Computed values

Y₆Ge₂BiSe₃ [No. 12] was studied in r²SCAN+rVV10, where its shortest Y–Ge bond length equals 2.85 Å, its shortest Y–Se bond length equals 2.89 Å and its shortest Y–Bi bond length equals 3.02 Å. Within LDA+SOC, W3Au [Pm-3n] is found to have a DOS near EF (about ±0.4 eV) of 0.719 states/eV per atom. Within r²SCAN+U, A-site-ordered perovskite SmCu₃Mn₄O₁₂ is found to have an optical absorption per unit volume of a small spherical particle in water between 400 and 700 nm of 7.6 μm²/μm³ and an optical absorption per unit volume of a small spherical particle in water between 700 and 1350 nm of 3.7 μm²/μm³. hexagonal Bi₂Ge₂Te₅ [No. 164] was studied in r²SCAN+rVV10, where its electronic density of states at the Fermi level N(EF) equals 0.060 per eV per atom. Ca₂SiO₄ [No. 57] was studied in HSE, where its theoretical electronic band gap equals 6.1 eV. TiTaO4 [Cmm2] was studied in r²SCAN+U, where its Ti spin moment magnitude (with SOC) equals 0.67 μ_B. Within GGA-PBEsol, PbMoO₄ [No. 88] (pressurized to 16 GPa) is found to have a hole effective mass (harmonic mean over directions) of 0.912 m₀, an elastic stiffness coefficient c11 of 173.7 GPa, an elastic stiffness coefficient c12 of 171.2 GPa, an elastic stiffness coefficient c13 of 98.25 GPa and an elastic stiffness coefficient c33 of 150.3 GPa. Measurements on PbMoO4 (I41/a) at ambient pressure find a C11 of 109.2 GPa (single crystal), a C12 of 68.3 GPa (single crystal) and a C33 of 92 GPa (ultrasound velocities). Measurements on PbMoO4 (wulfenite, I41/a) at ambient pressure find a C13 of 53 GPa (298 K). Within r²SCAN, Y3RhB7 [Cmcm] (remark: metallic, and in good metals electrons carry most of the heat) is found to have a Pugh's ratio B/G of 1.22, a longitudinal sound velocity of 7.92 km s⁻¹, a speed of sound (transverse waves) of 4.96 km s⁻¹, an average speed of sound of 5.46 km s⁻¹, a θD of 715 K and a κL,min of 1.9 W m-1 K-1. Within HSE, BeCdGe2As4 [I-42m] is found to have a theoretical Eg (direct) of 0.36 eV. Within optPBE-vdW, Ti2Al [P-62m] is found to have a DOS near EF (about ±0.2 eV) of 0.738 states/eV per atom. Y₂Ni₃CuAl₄ [No. 115] was studied in r²SCAN, where its Y 4d electron count per atom (filled states) equals 2.1, its band center ε_4d − EF of occupied Y states equals -2.31 eV, its Ni 3d electron count per atom (filled states) equals 8.9, its band center ε_3d − EF of occupied Ni states equals -1.94 eV, its Cu 3d electron count per atom (filled states) equals 9.7 and its band center ε_3d − EF of occupied Cu states equals -3.67 eV. Within r²SCAN+rVV10, La₂Au₂Sb [No. 127] is found to have a wavelength of the reflectance dip of 490 nm and a reflectivity at the dip wavelength of 45 %. melilite-type Ba₂MgGe₂O₇ was studied in r²SCAN+U, where its theoretical density equals 4.72 g cm⁻³ and its E_compound − E_competing phases equals -17 meV atom⁻¹. Ca₂AgSi₃ [No. 69] was studied in r²SCAN, where its modulus of elasticity in shear equals 49 GPa and its modulus of elasticity equals 119 GPa. The point defect Si_Zr in reidite (ZrSiO₄) [No. 88] was studied in r²SCAN with HSE06 band edges (remark: further charges may be stable), where its PL FWHM (300 K, hole capture, initial charge -1) equals 0.79 eV. Within r²SCAN+rVV10, Cs₂RbIn₂AlSe₆ [No. 5] is found to have a ΔHf of -1.2 eV/atom.